## orthorhombic C8H12N2S2Zn2 [Cmc21]
r2SCAN+rVV10 results
E_f: -0.24 eV per atom

## triclinic C26H26F6N8O6Si [P-1]
r2SCAN+rVV10 results
E_f: -0.47 eV per atom

## rhombohedral Ga3Al2P4Bi [R3m]
PET-MAD-S 1.6 (machine-learned potential) results
E_f: -0.44 eV per atom

## Ta2Ni3Ga [P63/mmc]
r2SCAN results
E_f: -0.33 eV per atom

## rhombohedral WTi2ZrC4 [R3m]
r2SCAN results
E_f: -0.77 eV per atom

## rhombohedral Pt5Cu3 [R-3m]
PBEsol results
E_f: -0.14 eV per atom

## monoclinic VWO4 [Pc]
r2SCAN+U results
E_f: -2.25 eV per atom

## orthorhombic BaTm2ZnO5 [Pnma]
HSEsol results
E_f: -3.15 eV per atom

## monoclinic AuAsSe4 [C2/c]
r2SCAN results
E_f: 0.01 eV per atom

## orthorhombic LaPdAl3 [Pnma]
r2SCAN results
E_f: -0.70 eV per atom

## LaTi0.75V0.25O3 [Pnma], random solid solution
r2SCAN+U results
E_f: -3.51 eV per atom

## tetragonal ScAu2 [I4/mmm]
revPBE results
E_f: -0.81 eV per atom
observed: formation enthalpy = -250.2 kJ/mol (high-temperature direct synthesis calorimetry)